Calculations on CrMnGe (space group #194) with PBEsol+DMFT yield an electronic heat capacity coefficient γ of 18.789 mJ/(mol K²).

Calculations on YMg2Ni (space group Cmcm) with r2SCAN yield an energy above hull of 8 meV/atom, a cohesive energy of 3.26 eV/atom, a states at Fermi level of 0.58 per eV per atom, an unenhanced Sommerfeld coefficient of 5.48 mJ/(mol K²) and a density of 3.94 g/cm³.

With r2SCAN, we obtain for M-gadolinium tantalate (GdTaO4) a volume at 300 K of 12.77 Å³/atom, a density at 300 K of 8.72 g/cm³, a static bulk modulus of 156 GPa, a bulk modulus at 0 K of 152 GPa, a bulk modulus at 300 K of 148 GPa and a heat capacity at constant pressure at 300 K of 116.4 J/(mol K). When GdTaO4 (P2/c) is measured, the volume is 12.61 Å³/atom (diffraction).

With r2SCAN, we obtain for BaCuS2 (space group #129) an energy above hull of 0.0 meV/atom, a cohesive energy of 4.32 eV/atom, a states at Fermi level of 0.42 per eV per atom, an unenhanced Sommerfeld coefficient of 3.96 mJ/(mol K²) and a density of 4.85 g/cm³.

Calculations on YPdPtZn (space group #160) with r2SCAN yield an energy above hull of 81 meV/atom, a cohesive energy of 4.74 eV/atom, a states at Fermi level of 0.40 per eV per atom, an unenhanced Sommerfeld coefficient of 3.76 mJ/(mol K²), a density of 10.14 g/cm³ and a formation energy with spin-orbit coupling of -0.872 eV/atom.

With r2SCAN, we obtain for InNbO4 (space group C2/m) a mean linear thermal expansion coefficient at 300 K of 2.360 10⁻⁶/K, a mean Grüneisen parameter at 300 K of 0.529, a heat capacity at constant pressure at 300 K of 114.66 J/(mol K) and an entropy at 298.15 K of 121.50 J/(mol K).

With a learned potential, harmonic, at constant volume, without any electrons' part, on a structure that the potential relaxed and DFT didn't, we obtain for Na17Li3H2(CH3)2(CN2)8 (space group #1) a harmonic heat capacity at 298 K by a learned potential of 923 J/(mol K).

Calculations on Pd3Cu3Au2 (space group #47) with r2SCAN yield an energy above hull of 28 meV/atom, a cohesive energy of 3.96 eV/atom, a states at Fermi level of 0.36 per eV per atom, an unenhanced Sommerfeld coefficient of 6.80 mJ/(mol K²), a density of 13.06 g/cm³ and a formation energy with spin-orbit coupling of -0.118 eV/atom.